DFT (r2SCAN) gives rhombohedral HfNi3 (space group R-3m) an energy above the convex hull of 0.0 meV per atom, an atomisation energy per atom of 5.58 eV atom⁻¹, a DOS at E_F of 0.24 per eV per atom, an unenhanced Sommerfeld coefficient γ of 2.28 mJ/(mol K²), a density ρ of 11.7 g/cm³ and a heat of formation with spin-orbit effects included of -0.504 eV atom⁻¹. Experimentally, HfNi3 (P63/mmc) has a formation enthalpy of -200 kJ/mol.

r²SCAN+rVV10 predicts that monoclinic MnTa2Se6 (space group C2/m) has an energy above the convex hull of 30 meV per atom, an atomisation energy per atom of 4.87 eV atom⁻¹, a DOS at E_F of 0.40 per eV per atom, an unenhanced Sommerfeld coefficient γ of 8.37 mJ/(mol K²), a density ρ of 7.49 g/cm³ and a heat of formation with spin-orbit effects included of -0.827 eV atom⁻¹.

DFT (r2SCAN) gives orthorhombic Ca8Au3As2 (space group Cmmm) an energy above the convex hull of 77 meV per atom, an atomisation energy per atom of 3.41 eV atom⁻¹, a DOS at E_F of 0.48 per eV per atom, an unenhanced Sommerfeld coefficient γ of 14.8 mJ/(mol K²), a density ρ of 4.85 g/cm³ and a heat of formation with spin-orbit effects included of -0.906 eV atom⁻¹.

r²SCAN+rVV10 predicts that rhombohedral ZrTeS (space group R3m) has an energy above the convex hull of 15 meV per atom, an atomisation energy per atom of 5.27 eV atom⁻¹, a DOS at E_F of 0.06 per eV per atom, an unenhanced Sommerfeld coefficient γ of 0.45 mJ/(mol K²), a density ρ of 5.05 g/cm³ and a heat of formation with spin-orbit effects included of -1.409 eV atom⁻¹.

DFT (r2SCAN) predicts that triclinic Mg2FeIrAs2 (space group P-1) has an energy above the convex hull of 216 meV per atom, an atomisation energy per atom of 3.86 eV atom⁻¹, a DOS at E_F of 0.43 per eV per atom, an unenhanced Sommerfeld coefficient γ of 6.12 mJ/(mol K²), a density ρ of 7.38 g/cm³ and a heat of formation with spin-orbit effects included of -0.361 eV atom⁻¹.

DFT (r2SCAN) predicts that orthorhombic LaMg4Pd2 (space group Cmmm) has an energy above the convex hull of 72 meV per atom, an atomisation energy per atom of 3.17 eV atom⁻¹, a DOS at E_F of 0.50 per eV per atom, an unenhanced Sommerfeld coefficient γ of 8.26 mJ/(mol K²) and a density ρ of 4.87 g/cm³.

DFT (r2SCAN) gives orthorhombic Tm3Ru2Ge3 (space group Cmcm) an energy above the convex hull of 0.0 meV per atom, a DOS at E_F of 0.35 per eV per atom, an unenhanced Sommerfeld coefficient γ of 6.56 mJ/(mol K²) and a density ρ of 9.99 g/cm³.

DFT (r2SCAN) predicts that tetragonal Ti2IrPd (space group P4/mmm) has an energy above the convex hull of 17 meV per atom, an atomisation energy per atom of 5.91 eV atom⁻¹, a DOS at E_F of 0.70 per eV per atom, an unenhanced Sommerfeld coefficient γ of 6.56 mJ/(mol K²), a density ρ of 10.77 g/cm³ and a heat of formation with spin-orbit effects included of -0.755 eV atom⁻¹.

DFT (r2SCAN) gives orthorhombic Pd5Zn2Sb (space group Fmm2) an energy above the convex hull of 107 meV per atom, an atomisation energy per atom of 3.66 eV atom⁻¹, a DOS at E_F of 0.35 per eV per atom, an unenhanced Sommerfeld coefficient γ of 6.56 mJ/(mol K²), a density ρ of 10.63 g/cm³ and a heat of formation with spin-orbit effects included of -0.403 eV atom⁻¹.

DFT (r2SCAN) predicts that monoclinic NbPd8Cu2 (space group C2/m) has an energy above the convex hull of 21 meV per atom, an atomisation energy per atom of 4.51 eV atom⁻¹, a DOS at E_F of 0.41 per eV per atom, an unenhanced Sommerfeld coefficient γ of 10.6 mJ/(mol K²) and a density ρ of 11.13 g/cm³.

DFT (r2SCAN) gives δ-WN (space group P-6m2) an energy above the convex hull of 326 meV per atom, an atomisation energy per atom of 6.53 eV atom⁻¹, a DOS at E_F of 0.49 per eV per atom, an unenhanced Sommerfeld coefficient γ of 2.32 mJ/(mol K²), a density ρ of 16.13 g/cm³ and a heat of formation with spin-orbit effects included of -0.130 eV atom⁻¹. As measured, it has a density of 15940 kg/m³ (hexagonal) and a formation enthalpy of -24.5 kJ/mol (δ, WC-type, 298 K).

DFT (r2SCAN) predicts that orthorhombic Ti6NbIn5 (space group Cmmm) has an energy above the convex hull of 40 meV per atom, an atomisation energy per atom of 4.08 eV atom⁻¹, a DOS at E_F of 0.77 per eV per atom, an unenhanced Sommerfeld coefficient γ of 21.8 mJ/(mol K²) and a density ρ of 6.98 g/cm³.

DFT (r2SCAN) predicts that hexagonal Hf3Cu4Ge2 (space group P-62m) has an energy above the convex hull of 0.0 meV per atom, an atomisation energy per atom of 5.18 eV atom⁻¹, a DOS at E_F of 0.32 per eV per atom, an unenhanced Sommerfeld coefficient γ of 6.84 mJ/(mol K²), a density ρ of 11.21 g/cm³ and a heat of formation with spin-orbit effects included of -0.468 eV atom⁻¹.

DFT (r2SCAN) gives orthorhombic Pt4SnSb3 (space group Pmm2) an energy above the convex hull of 8 meV per atom, an atomisation energy per atom of 4.68 eV atom⁻¹, a DOS at E_F of 0.38 per eV per atom, an unenhanced Sommerfeld coefficient γ of 7.12 mJ/(mol K²), a density ρ of 12.67 g/cm³ and a heat of formation with spin-orbit effects included of -0.441 eV atom⁻¹.

DFT (r2SCAN) predicts that orthorhombic YSc2Ni4Si4 (space group Immm) has an energy above the convex hull of 23 meV per atom, an atomisation energy per atom of 5.37 eV atom⁻¹, a DOS at E_F of 0.38 per eV per atom, an unenhanced Sommerfeld coefficient γ of 9.8 mJ/(mol K²) and a density ρ of 5.43 g/cm³.

DFT (r2SCAN) gives orthorhombic Co2Pd (space group Pnma) an energy above the convex hull of 68 meV per atom, an atomisation energy per atom of 4.46 eV atom⁻¹, a DOS at E_F of 0.58 per eV per atom, an unenhanced Sommerfeld coefficient γ of 4.11 mJ/(mol K²) and a density ρ of 10.1 g/cm³.

DFT (r2SCAN) predicts that cubic Zn4InSn (space group F-43m) has an energy above the convex hull of 154 meV per atom, an atomisation energy per atom of 1.77 eV atom⁻¹, a DOS at E_F of 0.39 per eV per atom, an unenhanced Sommerfeld coefficient γ of 5.58 mJ/(mol K²), a density ρ of 7.44 g/cm³ and a heat of formation with spin-orbit effects included of 0.153 eV atom⁻¹.

DFT (r2SCAN) predicts that HfTiNiRh (space group F-43m) has an energy above the convex hull of 118 meV per atom, an atomisation energy per atom of 5.84 eV atom⁻¹, a DOS at E_F of 0.99 per eV per atom, an unenhanced Sommerfeld coefficient γ of 9.36 mJ/(mol K²), a density ρ of 10.45 g/cm³ and a heat of formation with spin-orbit effects included of -0.565 eV atom⁻¹.

r²SCAN+rVV10 predicts that Bi3As (space group R3m) has an energy above the convex hull of 38 meV per atom, an atomisation energy per atom of 2.66 eV atom⁻¹, a DOS at E_F of 0.09 per eV per atom, an unenhanced Sommerfeld coefficient γ of 0.88 mJ/(mol K²), a density ρ of 9.21 g/cm³ and a heat of formation with spin-orbit effects included of 0.038 eV atom⁻¹.

DFT (r2SCAN) gives monoclinic MgSi (space group P2_1/m) an energy above the convex hull of 133 meV per atom, an atomisation energy per atom of 3.21 eV atom⁻¹, a DOS at E_F of 0.19 per eV per atom, an unenhanced Sommerfeld coefficient γ of 0.92 mJ/(mol K²) and a density ρ of 2.28 g/cm³.

r²SCAN+rVV10 gives rhombohedral Ac2AsBr2 (space group R-3m) an energy above the convex hull of 13 meV per atom, an atomisation energy per atom of 4.74 eV atom⁻¹, a DOS at E_F of 0.31 per eV per atom, an unenhanced Sommerfeld coefficient γ of 3.65 mJ/(mol K²), a density ρ of 6.48 g/cm³ and a heat of formation with spin-orbit effects included of -1.992 eV atom⁻¹.

DFT (r2SCAN) gives LaNb2Fe9 (space group R-3m) an energy above the convex hull of 85 meV per atom, an atomisation energy per atom of 4.83 eV atom⁻¹, a DOS at E_F of 0.75 per eV per atom, an unenhanced Sommerfeld coefficient γ of 21.4 mJ/(mol K²) and a density ρ of 7.92 g/cm³.

DFT (r2SCAN) predicts that tetragonal Ni3Pt (space group P4/mmm) has an energy above the convex hull of 69 meV per atom, an atomisation energy per atom of 4.93 eV atom⁻¹, a DOS at E_F of 1.34 per eV per atom, an unenhanced Sommerfeld coefficient γ of 12.64 mJ/(mol K²), a density ρ of 12.95 g/cm³ and a heat of formation with spin-orbit effects included of -0.019 eV atom⁻¹.

r²SCAN+rVV10 gives rhombohedral RbPaS2 (space group R-3m) an energy above the convex hull of 55 meV per atom, an atomisation energy per atom of 5.17 eV atom⁻¹, a DOS at E_F of 0.53 per eV per atom, an unenhanced Sommerfeld coefficient γ of 4.96 mJ/(mol K²), a density ρ of 5.82 g/cm³ and a heat of formation with spin-orbit effects included of -1.705 eV atom⁻¹.

DFT (r2SCAN) predicts that Sr2Co5B4 (space group Fmmm) has an energy above the convex hull of 112 meV per atom, an atomisation energy per atom of 4.87 eV atom⁻¹, a DOS at E_F of 0.45 per eV per atom, an unenhanced Sommerfeld coefficient γ of 11.7 mJ/(mol K²) and a density ρ of 6.48 g/cm³.

DFT (r2SCAN) predicts that tetragonal Pd7Bi2 (space group P4_2/mnm) has an energy above the convex hull of 3 meV per atom, an atomisation energy per atom of 3.92 eV atom⁻¹, a DOS at E_F of 0.50 per eV per atom, an unenhanced Sommerfeld coefficient γ of 10.62 mJ/(mol K²), a density ρ of 12.63 g/cm³ and a heat of formation with spin-orbit effects included of -0.168 eV atom⁻¹.

DFT (r2SCAN) predicts that tetragonal SrAu2P (space group I-4m2) has an energy above the convex hull of 45 meV per atom, an atomisation energy per atom of 3.75 eV atom⁻¹, a DOS at E_F of 0.52 per eV per atom, an unenhanced Sommerfeld coefficient γ of 4.92 mJ/(mol K²), a density ρ of 9.24 g/cm³ and a heat of formation with spin-orbit effects included of -0.759 eV atom⁻¹.

DFT (r2SCAN) predicts that tetragonal Sr2Au3InGe4 (space group P-4m2) has an energy above the convex hull of 29 meV per atom, an atomisation energy per atom of 3.67 eV atom⁻¹, a DOS at E_F of 0.26 per eV per atom, an unenhanced Sommerfeld coefficient γ of 6.1 mJ/(mol K²), a density ρ of 8.79 g/cm³ and a heat of formation with spin-orbit effects included of -0.509 eV atom⁻¹.

DFT (r2SCAN) predicts that hexagonal ZrCuZn (space group P-6m2) has an energy above the convex hull of 51 meV per atom, an atomisation energy per atom of 3.92 eV atom⁻¹, a DOS at E_F of 0.60 per eV per atom, an unenhanced Sommerfeld coefficient γ of 4.23 mJ/(mol K²) and a density ρ of 7.69 g/cm³.

DFT (r2SCAN) gives orthorhombic ordered ZnIn1.5Ga4.5 (space group Immm) an energy above the convex hull of 75 meV per atom, an atomisation energy per atom of 2.48 eV atom⁻¹, a DOS at E_F of 0.32 per eV per atom, an unenhanced Sommerfeld coefficient γ of 5.32 mJ/(mol K²) and a density ρ of 6.74 g/cm³.

DFT (r2SCAN) gives orthorhombic La2Pt3 (space group Fdd2) an energy above the convex hull of 47 meV per atom, an atomisation energy per atom of 6.14 eV atom⁻¹, a DOS at E_F of 0.44 per eV per atom, an unenhanced Sommerfeld coefficient γ of 5.25 mJ/(mol K²), a density ρ of 12.8 g/cm³ and a heat of formation with spin-orbit effects included of -1.126 eV atom⁻¹.

DFT (r2SCAN) predicts that rhombohedral Ca2Mg3Al (space group R-3m) has an energy above the convex hull of 30 meV per atom, an atomisation energy per atom of 2.31 eV atom⁻¹, a DOS at E_F of 0.61 per eV per atom, an unenhanced Sommerfeld coefficient γ of 8.58 mJ/(mol K²) and a density ρ of 1.90 g/cm³.